r²SCAN+U+rVV10 gives monoclinic iron dichloride (C2/m) a stiffness coefficient c46 of -1.2 GPa. HSE06 gives K2MnS3 (Cmcm) a calculated energy band gap of 0.00 eV. r2SCAN gives trigonal CaZn₂As₂ (P3̄m1) an averaged Ca self-IFC of 68 N/m, an averaged Zn self-IFC of 76 N/m and an averaged As self-IFC of 128 N/m. MACE-MPA-0 (machine-learned potential) gives hexagonal Cd₃S₂Se (P6₃mc) (2 GPa) a V/N of 26.5 A^3/atom. r²SCAN+U gives monoclinic Zn₂Cr₂O₇ (C2/c) a vibrational Helmholtz energy A_vib at 50 K of 67 meV atom⁻¹, a vibrational Helmholtz energy A_vib at 100 K of 65 meV atom⁻¹, a vibrational Helmholtz energy A_vib at 200 K of 54 meV atom⁻¹, a vibrational Helmholtz energy A_vib at 298 K of 35 meV atom⁻¹, a vibrational Helmholtz energy A_vib at 600 K of -58 meV atom⁻¹ and a vibrational Helmholtz energy A_vib at 1000 K of -235 meV atom⁻¹. HSE06 gives triclinic C₂₆H₃₀N₁₂O₈ (P1̄) a calculated lowest direct bandgap of 3.87 eV and a calculated Eg^SOC of 3.85 eV. r2SCAN gives InAl2N3 (Cmc21) a κph,a (300 K, r2SCAN BTE) of 61.17 W m-1 K-1, a κ_lat,b (300 K, BTE, r2SCAN) of 65.39 W m-1 K-1, a κL along c at 300 K (r2SCAN-BTE) of 64.84 W m-1 K-1, a mean free path above which phonons carry half of the heat at 300 K (Boltzmann transport, r²SCAN) of 785.1 nm, an average lattice thermal conductivity κL at 300 K without isotope scattering (Boltzmann transport equation, r2SCAN) of 64.00 W m-1 K-1 and a four-phonon scattering fraction for heat-carrying modes at 300 K from the Boltzmann transport equation with r2SCAN of 3.0 %. r2SCAN predicts that La5Zn2Ga (I4/mcm) has a free-carrier plasma frequency of 1.91 eV, a r.m.s. Fermi speed of 2.23 ×10⁵ m/s, a resistivity–mean free path product (ρλ) of 33.2 ×10⁻¹⁶ Ω m², a lowest plasma frequency ωp of 1.48 eV, a largest intraband plasma frequency of 2.09 eV and a product of bulk resistivity and mean free path (ρ0λ) along the optimal axis of 28.1 ×10⁻¹⁶ Ω m². r²SCAN+U gives α-MnB₂O₄ a hole eff. mass (b direction) of 5.5 m₀ and a hole effective mass perpendicular to the bc plane of 7.7 m₀. r2SCAN gives orthorhombic Ti₅Si₄ (Pnma) an average linear coefficient of thermal expansion (CTE) at 1000 K of 9.6 ppm/K and an average linear coefficient of thermal expansion (CTE) at 1300 K of 9.8 ppm/K. HSE06@PBE gives high quartz (silicon(IV) oxide) (-0.8% [0001] uniaxial strain) a calculated direct band gap of 7.763 eV. In the lab, unstrained SiO2 (P42/mnm) shows an optical gap of 8.75 eV (single crystal, 290 K, optical absorption threshold). WC predicts that trigonal YFe₂S₆ (P3̄1m) (remark: doubtful: it includes the strain energy of another functional's geometry) has an enthalpy of formation of -0.72 eV atom⁻¹. r2SCAN gives triclinic RbLiHg₂F₈ (P1̄) a V/N of 16.3 A^3/atom. r2SCAN predicts that Mg2IrAl3 (R-3m) has a principal component of the electric field gradient at the magnesium site of -0.60 ×10²¹ V/m², a ηQ(Mg) of 0.00, a modulus of the magnesium nuclear quadrupole coupling e²Qq/h of 2.88 MHz, a highest Mg NQR frequency of 0.864 MHz, a principal component of the electric field gradient at the aluminum site of -2.92 ×10²¹ V/m² and a ηQ(Al) of 0.74. r²SCAN+rVV10 gives chalcopyrite CdGeAs2 (I-42d) an energy above the convex hull of 0.0 meV atom⁻¹, an E_coh of 3.01 eV atom⁻¹ and a ρ of 5.58 g/cc. In experiments on it, the density is 5.6 g/cm³ (crystalline state). r2SCAN gives monoclinic CaCuScS₃ (P2₁/m) a bulk modulus B0 of 68 GPa. r²SCAN0 gives strontianite (strontium carbonate) a single-crystal elastic constant C33 of 113 GPa, a single-crystal elastic constant C44 of 40.1 GPa and a single-crystal elastic constant C66 of 29.3 GPa. r²SCAN and r²SCAN+rVV10 gives orthorhombic Ca₂MgBiSb (Cmc2₁) (remark: signs depend on the cell's orientation) a bare electronic contribution to r23 of 0.81 pm/V, a bare electronic contribution to r33 of 0.32 pm/V, a bare electronic contribution to r13 of -0.72 pm/V, a bare electronic contribution to r51 of -0.73 pm/V and a bare electronic contribution to r42 of 0.84 pm/V. r2SCAN gives monoclinic Sr₂NbN₃ (C2/c) an electronic dielectric constant of 5.55, an ε0 − ε∞ of 9.27, a refractive index n of 2.36, a birefringence δ of 0.072, a below-gap reflectance of 0.163 and an electronic dipole polarizability of 15.3 Å³ per formula unit. r²SCAN+rVV10 predicts that monoclinic Bi₂In₄S₉(001) with a cubic aluminum arsenide (110) overlayer has an ideal work of separation of 1.17 J m-2, a shortest nearest-neighbour distance across the interface of 2.27 Å and an interface dipole barrier of 0.0552 eV. HSE06 predicts that hexagonal dinickel germanide (P6₃/mmc) (under biaxial strain of -1% in the (0001) plane) has a V/N of 11.3 A^3/atom. r²SCAN+rVV10 gives tetragonal Ba₂SeF₂ (I4/mmm) a shear modulus G of 22.3 GPa, a Young's modulus of 58.1 GPa, a ν of 0.30, a ρ of 5.42 g/cc, a K of 48.9 GPa and a universal elastic anisotropy index of 0.47. r²SCAN+U gives triclinic Fe₁₁O₁₂ (P1̄) an enthalpy of formation of -1.47 eV atom⁻¹. r2SCAN gives orthorhombic Er₃Co₂Ga₉ (Immm) (remark: 4f moments left out) a net magnetic moment μ of 0.00 μ_B/atom.